Calculated properties

Q: What does r2SCAN+rVV10 with HSE06 band edges give for Pm-3m PrHg(110) on F-43m GaAs(110) (remark: this method failed a lab check: a barrier's change between two metals on one substrate; 4f levels left out)?
A: The electron barrier height is 0.63 eV and the hole barrier height is 0.68 eV.

Q: What does r²SCAN give for the (11-1) surface of CuZn3O(PO4)2 [C2/m]?
A: The surface ionization potential (IP) is 6.9 eV.

Q: What does r²SCAN give for NbRuO4 [P-421m]?
A: The largest atom-resolved magnetic moment is 0.42 μ_B, the spontaneous magnetization is 0.00 T and the lowest energy among non-FM spin configurations, referenced to FM is -4.6 meV per magnetic atom.

Task: estimate the r2SCAN+rVV10 result for the Cr (110)/ZrO2 (001) (baddeleyite structure) interface (remark: this method failed a lab check: a work of adhesion's change between two substrates).
Answer: work of separation (WoS) 2.18 J/m², metal–substrate work of adhesion W_a (not exceeding 2σ_metal) 2.18 J/m² and equilibrium wetting angle θ_eq 108 °

Task: estimate the mBEEF result for a Ca(Mg) center in MnMgRb2F6 [Fm-3m] (site fraction 1/4).
Answer: computed maximum bandgap in the neighbourhood of the Fermi energy 4.010 eV and computed occupied-unoccupied gap 4.010 eV

Q: What does HSE give for SrRuO3 [C2221]?
A: The computed band gap is 0.7 eV.
As measured, SrRuO3 (Pnma) has a band gap of 0 eV (a metal, no gap).

Q: What does r2SCAN+U give for WZn2CuO6 [P1]?
A: The net spin moment is 0.0 μ_B/atom.

Q: What does r²SCAN give for the (010) surface of SrMg5Sn2 [Immm]?
A: The work function is 3.1 eV.

Task: estimate the r2SCAN+rVV10 result for PdCoO2 (0001) grown on Ca3BN3 (110).
Answer: minimum distance across the interface d_min 2.21 Å and interfacial dipole energy 2.91 eV

Q: What does r2SCAN+rVV10 give for Fm-3m Au(100) on P4/nmm LaOF(001) (remark: this method failed a lab check: work of separation)?
A: The work of interfacial separation is 0.569 J/m².

Task: estimate the HSE result for a C(O) center in amorphous Zn20Sn20O60 (at.%) (avg. over sites) (remark: this method failed its lab check; a learned potential made the glass; only 2 of 6 sites gave a value).
Answer: Anderson effective correlation energy U for the +1 charge state -0.50 eV

Q: What does r²SCAN give for SnMg2Ag3S6 [C2/m]?
A: The absorptive part of the interband relative permittivity at 0.5 eV is 7.8, the absorptive part of the interband relative permittivity at 0.75 eV is 4.0, the absorptive part of the interband relative permittivity at 1 eV is 1.8, the absorptive part of the interband relative permittivity at 1.25 eV is 1.3, the absorptive part of the interband relative permittivity at 1.5 eV is 1.4 and the absorptive part of the interband relative permittivity at 2 eV is 2.2.

Task: estimate the r2SCAN+rVV10 with HSE06 band edges result for VN (100) on a TiO2 (110) [P42/mnm] substrate (remark: this method failed a lab check: a barrier's change between two metals on one substrate).
Answer: electron barrier height 0.44 eV and hole barrier height 2.94 eV

Task: estimate the r2SCAN+rVV10 result for Tl4S3 [P21/c].
Answer: m_e* (DOS) 1.4 m_0, conduction band effective density of states N_c at 300 K 4.2e+19 cm⁻³, energy separation to the next conduction band 0.00 eV, effective mass of holes 1.0 m_0, effective hole mass for density of states calculations 2.1 m_0 and effective density of states in the valence band at 300 K 7.8e+19 cm⁻³

Q: What does r²SCAN give for YIn2GaN4 [Pmm2]?
A: The lowest zone-center optical phonon frequency (negative if imaginary) is 94.13 1/cm.

Q: What does HSE06 + SOC give for p-type carriers in YHSe [P-6m2]?
A: The Seebeck coefficient S at T = 300 K and doping concentration 1e+18 cm⁻³ is 339 μV/K, the Seebeck coefficient S at T = 300 K and doping concentration 1e+19 cm⁻³ is 157 μV/K and the Seebeck coefficient S at T = 300 K and doping concentration 1e+20 cm⁻³ is 45 μV/K.

Task: estimate the r²SCAN result for Ga3Cu4PtLa2 [P-4m2].
Answer: E_f -0.5 eV per atom

Q: What does r2SCAN+rVV10 give for AlInS2 [C2/m]?
A: The u_rms(In) along a at 298 K is 0.136 Å, the b-axis RMS displacement of In at 298 K is 0.123 Å, the square root of the c-axis mean-square displacement (MSD) of In at 298 K is 0.165 Å, the u_rms(Al) along a at 298 K is 0.117 Å, the b-axis RMS displacement of Al at 298 K is 0.087 Å and the square root of the c-axis mean-square displacement (MSD) of Al at 298 K is 0.113 Å.

Task: estimate the r2SCAN+rVV10 result for Bi6SnIn8 [R-3].
Answer: E_f 0.0 eV per atom

Q: What does HSE give for the (110) surface of MgNbRuAl [F-43m] (8.8 Å film)?
A: The computed band gap is 0.0 eV.

Task: estimate the GGA-PBE result for α-silver gallium oxide [R-3m].
Answer: K_0 136 GPa
As measured, AgGaO2 (R-3m) has a bulk modulus of 172 GPa (delafossite, powder, high-pressure X-ray diffraction).

Task: estimate the r2SCAN+U shifted to the HSE06 gap result for SmCrO3 [Pnma].
Answer: n_∞ 2.12, optical permittivity ε_opt 4.51, refractive index n (λ = 589 nm) 2.17, birefringence Δn at long wavelengths 0.026, Δn at 589 nm 0.029 and V-number 37

Q: What does r²SCAN give for hambergite (Be2BO4H)?
A: The net spin moment is 0.0 μ_B/atom.

Task: estimate the r2SCAN + SOC result for p-type carriers in magnesium metagermanate [P21/m].
Answer: Seebeck coefficient S at T = 300 K and doping concentration 1e+18 cm⁻³ 771 μV/K, Seebeck coefficient S at T = 300 K and doping concentration 1e+19 cm⁻³ 573 μV/K, Seebeck coefficient S at T = 300 K and doping concentration 1e+20 cm⁻³ 376 μV/K and Seebeck coefficient S at T = 300 K and doping concentration 1e+21 cm⁻³ 192 μV/K

Task: estimate the r²SCAN result for Gd5La3O12 [I212121].
Answer: distance to the convex hull 14 meV per atom, E_coh 6.99 eV per atom and volumetric mass density 6.94 g/cm^3

Task: estimate the r²SCAN result for Au2SrS4 [I41/a] (remark: without LO-TO splitting).
Answer: highest Γ-point phonon frequency 369 1/cm

Task: estimate the HISS result for a (001)-oriented surface of Ru6Ta5Zr [P2/m] (film thickness 6.8 Å) (remark: doubtful: it includes the strain energy of another functional's geometry).
Answer: surface formation energy 2.6 J/m²

Q: What does PET-OMAD-S (machine-learned potential) give for YIn2Sc3N6 [P2/m]?
A: The isotropic shear modulus μ (Hill approximation) is 116.0 GPa, the aggregate Young's modulus Y (VRH) is 287.8 GPa, the Hill-averaged Poisson ratio is 0.240, the polycrystalline P-wave velocity is 7.455 km s⁻¹, the isotropic aggregate V_S is 4.361 km s⁻¹ and the elastic-constant Debye temperature T_D is 625.6 K.

Q: What does r²SCAN give for W3Si4 [I4/mmm]?
A: The intrinsic resistivity at 300 K is 20 micro-ohm cm.

Q: What does GGA-PBEsol give for a (001)-oriented surface of ZnCoBaAs2 [I-4m2]?
A: The surface formation energy is 0.7 J/m².

Q: What does r²SCAN give for Al3AuBa [I4mm]?
A: The N(E_F) with SOC is 0.44 per eV per atom.

Q: What does GGA-PBEsol give for a (100)-oriented surface of AlCa2F8 [C2/m] (film thickness 8.8 Å)?
A: The surface formation energy is 0.6 J/m².